crystal	symmetry	case	functional	result	observed
ordered Zr<sub>0.5</sub>Ti<sub>0.5</sub>NiGe<sub>2</sub>	P4mm	at 15 gigapascals	r2SCAN meta-GGA	wavenumber of the lowest-lying optical phonon at the Brillouin zone centre (negative if imaginary) 113.6 cm-1	-
CaPbSeS	P4mm	-	SevenNet-0 (machine-learned potential)	wavenumber of the lowest-lying optical phonon at the Brillouin zone centre (negative if imaginary) 31.00 cm-1	-
ordered In<sub>0.75</sub>Ga<sub>0.25</sub>P<sub>0.5</sub>Sb<sub>0.5</sub>	C2	biaxially strained by +3% in the (100) plane	MACE-MPA-0 (machine-learned potential)	wavenumber of the lowest-lying optical phonon at the Brillouin zone centre (negative if imaginary) 54.59 cm-1	-
Ni<sub>2</sub>AuZn<sub>3</sub>	P4/mmm	lattice parameters set to Ni<sub>2</sub>AuCu<sub>3</sub> values	DFT (PBEsol)	wavenumber of the lowest-lying optical phonon at the Brillouin zone centre (negative if imaginary) 94.83 cm-1	-
ordered BaSn<sub>0.5</sub>Ge<sub>0.5</sub>	Amm2	biaxially strained by +2.25% in the (001) plane, cell otherwise fixed	DFT (PBEsol)	wavenumber of the lowest-lying optical phonon at the Brillouin zone centre (negative if imaginary) 61.58 cm-1	-
beta-Ge3N4	P63/m	+3.6% shear strain between [1-100] and [11-20]	r2SCAN meta-GGA	wavenumber of the lowest-lying optical phonon at the Brillouin zone centre (negative if imaginary) 112.1 cm-1; mean electronic dielectric constant ε<sub>∞</sub> 4.785; static refractive index n(0) averaged over directions 2.188	unstrained Ge3N4 (Fd-3m): refractive index = 2.4 (Brillouin scattering combined with laser ultrasonics)
ordered Cd<sub>0.5</sub>Mg<sub>0.5</sub>S<sub>0.75</sub>Se<sub>0.25</sub>	Pmm2	-	DFT (PBEsol)	wavenumber of the lowest-lying optical phonon at the Brillouin zone centre (negative if imaginary) 43.55 cm-1	-
Ba<sub>2</sub>As	I4/mmm	biaxially strained by -1.5% in the (100) plane	DFT (PBEsol)	wavenumber of the lowest-lying optical phonon at the Brillouin zone centre (negative if imaginary) 20.93 cm-1	-
Ca<sub>3</sub>Cd<sub>2</sub>Al	P4/mmm	-	PET-MAD-S 1.6 (machine-learned potential)	wavenumber of the lowest-lying optical phonon at the Brillouin zone centre (negative if imaginary) 66.70 cm-1	-
BaB<sub>2</sub>GeO<sub>6</sub>	R-3	-1.5% strain applied along the [0001] axis	r2SCAN meta-GGA	wavenumber of the lowest-lying optical phonon at the Brillouin zone centre (negative if imaginary) 109.2 cm-1; mean electronic dielectric constant ε<sub>∞</sub> 3.107; static refractive index n(0) averaged over directions 1.763; birefringence Δn (n<sub>e</sub> − n<sub>o</sub>) -0.099	-
VMnAl<sub>2</sub>	P4/mmm	-	DFT-LDA	wavenumber of the lowest-lying optical phonon at the Brillouin zone centre (negative if imaginary) 190.8 cm-1	-
NaBiS<sub>2</sub>	R3m	-	PET-OMAD-S (machine-learned potential)	wavenumber of the lowest-lying optical phonon at the Brillouin zone centre (negative if imaginary) 82.48 cm-1	-
AlBAs<sub>2</sub>	R3m	-	DFT (PBEsol)	wavenumber of the lowest-lying optical phonon at the Brillouin zone centre (negative if imaginary) 54.92 cm-1	-
InAu<sub>2</sub>AsS<sub>4</sub>	P1	lattice parameters set to InAu<sub>2</sub>AsSe<sub>4</sub> values	r2SCAN meta-GGA	wavenumber of the lowest-lying optical phonon at the Brillouin zone centre (negative if imaginary) 30.97 cm-1; mean electronic dielectric constant ε<sub>∞</sub> 6.088; static refractive index n(0) averaged over directions 2.467	-
Na<sub>2</sub>CsNbO<sub>4</sub>	I-42m	biaxially strained by -2% in the (001) plane	HISS	wavenumber of the lowest-lying optical phonon at the Brillouin zone centre (negative if imaginary) 91.01 cm-1	-
CdPt5P	P4/mmm	-	PET-OMat-S (machine-learned potential)	wavenumber of the lowest-lying optical phonon at the Brillouin zone centre (negative if imaginary) 48.33 cm-1	-
WHf<sub>2</sub>S<sub>5</sub>Te	P3m1	-	rVV10	wavenumber of the lowest-lying optical phonon at the Brillouin zone centre (negative if imaginary) 17.67 cm-1	-
RbAcSe<sub>2</sub>	P6<sub>3</sub>/mmc	-	r²SCAN+D4	wavenumber of the lowest-lying optical phonon at the Brillouin zone centre (negative if imaginary) 26.71 cm-1; mean electronic dielectric constant ε<sub>∞</sub> 4.436; static refractive index n(0) averaged over directions 2.106; birefringence Δn (n<sub>e</sub> − n<sub>o</sub>) -0.208	-
Zr<sub>2</sub>NbCo<sub>6</sub>Sn<sub>3</sub>	Immm	-	PET-OMat-S (machine-learned potential)	wavenumber of the lowest-lying optical phonon at the Brillouin zone centre (negative if imaginary) 87.74 cm-1	-
Cd<sub>4</sub>Bi<sub>6</sub>O<sub>13</sub>	Amm2	-	MACE-MPA-0 (machine-learned potential)	wavenumber of the lowest-lying optical phonon at the Brillouin zone centre (negative if imaginary) 32.44 cm-1	-
ZnCN<sub>2</sub>	I-4m2	-	r2SCAN meta-GGA	wavenumber of the lowest-lying optical phonon at the Brillouin zone centre (negative if imaginary) 178.0 cm-1; mean electronic dielectric constant ε<sub>∞</sub> 3.478; static refractive index n(0) averaged over directions 1.865; birefringence Δn (n<sub>e</sub> − n<sub>o</sub>) 0.604	-
SrSnV<sub>2</sub>O<sub>8</sub>	P-3m1	biaxially strained by -4.5% in the (11-20) plane, cell otherwise fixed	r2SCAN meta-GGA	wavenumber of the lowest-lying optical phonon at the Brillouin zone centre (negative if imaginary) -106.5 cm-1; mean electronic dielectric constant ε<sub>∞</sub> 3.563; static refractive index n(0) averaged over directions 1.888	-
Sc<sub>6</sub>P<sub>3</sub>TeSe<sub>2</sub>	C2/m	-	PET-MAD-S 1.6 (machine-learned potential)	wavenumber of the lowest-lying optical phonon at the Brillouin zone centre (negative if imaginary) 101.6 cm-1	-
MnCr<sub>2</sub>B<sub>4</sub>	Immm	-	MACE-MPA-0 (machine-learned potential)	wavenumber of the lowest-lying optical phonon at the Brillouin zone centre (negative if imaginary) 203.5 cm-1	-
V<sub>5</sub>Ge	Cmmm	at 10 gigapascals	HSE06 hybrid DFT	wavenumber of the lowest-lying optical phonon at the Brillouin zone centre (negative if imaginary) 147.5 cm-1	-
Nb4Au	I4/m	-	r2SCAN meta-GGA	wavenumber of the lowest-lying optical phonon at the Brillouin zone centre (negative if imaginary) 105.9 cm-1	-
SiS<sub>2</sub>	Pnnm	-	DFT (PBEsol)	wavenumber of the lowest-lying optical phonon at the Brillouin zone centre (negative if imaginary) -73.46 cm-1	-
NiAs-type AlAs	-	uniaxial [0001] strain of +2%, laterally clamped	AM05	wavenumber of the lowest-lying optical phonon at the Brillouin zone centre (negative if imaginary) 148.2 cm-1	-
Na<sub>2</sub>AgCl<sub>3</sub>	Immm	biaxially strained by +1% in the (001) plane	HSE06 hybrid DFT	wavenumber of the lowest-lying optical phonon at the Brillouin zone centre (negative if imaginary) 53.69 cm-1	-
WV3S6Te2	P3m1	-	rVV10	wavenumber of the lowest-lying optical phonon at the Brillouin zone centre (negative if imaginary) 14.63 cm-1	-
CdTa2O6	Imm2	-	MACE-MPA-0 (machine-learned potential)	wavenumber of the lowest-lying optical phonon at the Brillouin zone centre (negative if imaginary) 64.12 cm-1	-
Pb3FeNb2O9	P-3m1	-	PET-OMat-S (machine-learned potential)	wavenumber of the lowest-lying optical phonon at the Brillouin zone centre (negative if imaginary) -100.6 cm-1	-